{"compound": "Ca2Sn3O8", "space_group": "R-3m", "method": "r²SCAN+rVV10", "volume [Å3/atom]": 13.8}
{"compound": "Mo2VN3", "space_group": "R32, rhombohedral", "method": "DFT (PBEsol)", "volume [Å3/atom]": 9.4}
{"compound": "BaSr4Al5Sn", "space_group": "P-6m2", "method": "r2SCAN meta-GGA", "volume [Å3/atom]": 29.8}
{"compound": "Ru4OsCrNb6", "space_group": "Immm, orthorhombic", "method": "r2SCAN meta-GGA", "volume [Å3/atom]": 15.6}
{"compound": "NiRh2Si", "space_group": "Fm-3m, cubic", "method": "r2SCAN meta-GGA", "volume [Å3/atom]": 12.4}
{"compound": "Ru2LiO4", "space_group": "Pnma, orthorhombic", "method": "r2SCAN meta-GGA", "volume [Å3/atom]": 10.1}
{"compound": "MnCoP2", "space_group": "P21/m", "method": "r2SCAN meta-GGA", "volume [Å3/atom]": 11.7}
{"compound": "BaSbAs", "space_group": "Amm2, orthorhombic", "system": "under 4.5 GPa pressure", "method": "rMS-RPBEl", "volume [Å3/atom]": 29.7}
{"compound": "CoAsS", "space_group": "P2_13, cubic", "method": "r2SCAN meta-GGA", "volume [Å3/atom]": 14.3, "experimental value": "CoAsS (Pca21): volume = 14.49 Å³/atom (diffraction)"}
{"compound": "Al5Cu6Y", "space_group": "Fddd, orthorhombic", "method": "r2SCAN meta-GGA", "volume [Å3/atom]": 14.2}
{"compound": "AlCuPdTi", "space_group": "F-43m, cubic", "method": "r2SCAN meta-GGA", "volume [Å3/atom]": 14.2}
{"compound": "Au2K3CsH6", "space_group": "P-3m1, trigonal", "method": "r2SCAN meta-GGA", "volume [Å3/atom]": 23.6}
{"compound": "Ge4Si", "space_group": "I4/mmm, tetragonal", "method": "DFT (PBEsol)", "volume [Å3/atom]": 18.1}
{"compound": "Rb5Te2Cl2", "space_group": "Cmce, orthorhombic", "method": "r²SCAN+rVV10", "volume [Å3/atom]": 39.2}
{"compound": "VMg3Rb4F12", "space_group": "Im-3m, cubic", "method": "r²SCAN+U", "volume [Å3/atom]": 13.7}
{"compound": "AlGaB2P4", "space_group": "Amm2, orthorhombic", "system": "-1% (001) biaxial strain", "method": "r2SCAN meta-GGA", "volume [Å3/atom]": 15.6}
{"compound": "Au3PdTi8", "space_group": "P4/mmm, tetragonal", "method": "r2SCAN meta-GGA", "volume [Å3/atom]": 16.7}
{"compound": "PtPd3Mn2", "space_group": "Cmmm, orthorhombic", "method": "r2SCAN meta-GGA", "volume [Å3/atom]": 14.9}
{"compound": "delta′-Ti2N", "system": "-2% (100) biaxial strain", "method": "PET-OMAD-S (machine-learned potential)", "volume [Å3/atom]": 12.0, "experimental value": "unstrained Ti2N (I41/amd): volume = 12.58 Å³/atom (diffraction)"}
{"compound": "Pt2La2Ca", "space_group": "P4/mbm, tetragonal", "method": "r2SCAN meta-GGA", "volume [Å3/atom]": 26.6}
{"compound": "NiNaO2", "space_group": "P2_1/c, monoclinic", "method": "HSE06 hybrid DFT", "volume [Å3/atom]": 9.8, "experimental value": "NiNaO2 (C2/m): volume = 9.98 Å³/atom (diffraction)"}
{"compound": "Mo3Ta", "space_group": "P4/mmm, tetragonal", "method": "r2SCAN meta-GGA", "volume [Å3/atom]": 16.1}
{"compound": "W2Fe3Si", "space_group": "P63/mmc", "method": "r2SCAN meta-GGA", "volume [Å3/atom]": 12.6}
{"compound": "PbRhSc", "space_group": "Pnma, orthorhombic", "method": "MACE-MPA-0 (machine-learned potential)", "volume [Å3/atom]": 20.9}